Calculated properties

Formula & Space group & System & lab value & Method & Remark & Result \\
\hline
CdSn2Br6 & #166 & - & - & r²SCAN+rVV10 & - & in-plane electron effective mass m*_ab 0.31 m0; electron effective mass along c 0.74 m0 \\
C3BrN & #11 & at 3 GPa & - & PBEsol+D3 & - & calculated E_gap 2.25 eV \\
SrCa2Pd & Cmcm & - & - & DFT-r2SCAN & - & C44 10.4 GPa; C55 18.9 GPa; C66 17.4 GPa \\
RbBiGeSe3 & P21/m & - & - & r²SCAN+rVV10 & - & calculated smallest direct gap 1.23 eV; calculated band-gap energy (incl. SOC) 0.85 eV \\
CaLaPt & #123 & - & - & DFT-r2SCAN & - & minimum Ca–Pt interatomic distance 2.92 angstrom; minimum La–Pt interatomic distance 2.92 angstrom \\
Co3InN & #221 & - & a = 3.854 Å (powder diffraction) & DFT-PBEsol & - & density 9.319 g/cc; mean nearest-neighbor separation 2.052 angstrom; lattice parameter a 3.790 angstrom; mean Co-site bond distance (CN = 2) 1.895 angstrom \\
HfTi3Si2C6 & #156 & - & - & PBEsol+DMFT & - & max. long-lived d moment (PM state) 0.045 μ_B; largest instantaneous d-electron local moment 1.468 μ_B \\
CaGaB3O7 & Cmme & - & - & DFT-r2SCAN & - & formation energy per atom -2.69 eV atom⁻¹ \\
TaCo2Zn & #225 & - & - & DFT-r2SCAN & - & G 107 GPa; tensile modulus 272 GPa \\
chalcopyrite AgAlS2 & - & phosphorus atom occupying a sulfur lattice site & - & r²SCAN with HSE06 band edges & - & zero-phonon line for electron capture in charge state 0 1.60 eV; relaxation energy E_rel (electron capture, initial charge 0) 0.23 eV; mean phonon energy ħω for electron capture at q = 0 44 meV; lower-bound estimate of the Huang–Rhys parameter S for electron trapping in charge state 0 5.3; classical ΔE_b for nonradiative electron capture at charge 0 2.05 eV; luminescence peak if a centre of charge 0 captures an electron radiatively 1.37 eV \\
Ge in place of Ga at the interface of Pt(001) on GaAs(001) & - & 0.78×10¹⁴ per cm² & - & DFT-r2SCAN & the reference site may not be converged; an idealized interface; this method failed its lab check on Si and Ge & E(solute at interface) − E(solute in bulk GaAs) -1.14 eV \\
La2Pt2In & P4/mbm & - & - & DFT-r2SCAN & - & magnitude of the In quadrupole coupling constant 82.0 MHz; maximum indium nuclear quadrupole resonance (NQR) frequency 13.7 MHz \\
Ga3N2P & #156 & - & - & HSE12 & - & density of states within about 0.2 eV of the Fermi energy 0.035 states/eV per atom \\
CuAlSi & #194 & - & - & DFT-r2SCAN & - & rms electron velocity at the Fermi level 11.06 10⁵ m/s; plasma frequency along the a axis 9.78 eV; ω_p,b 9.78 eV; plasma frequency along the c axis 9.71 eV \\
RbMnP & #129 & - & - & r²SCAN+rVV10 and HSE06 & - & ε_s 9.5 \\
EuYIn2 & #123 & - & - & DFT-r2SCAN & - & density of states at the Fermi energy 0.72 per eV per atom \\